The element rhenium has a first electron affinity of 0.060 eV.

What is the first electron affinity of niobium? It is 0.92 eV.

The first electron affinity of iron is 0.15 eV.

What is the first electron affinity of helium? It is zero or negative, since the atom doesn't bind an extra electron.

The first electron affinity of the vanadium atom is 0.53 eV.

What is the first electron affinity of dysprosium? It is 0.015 eV.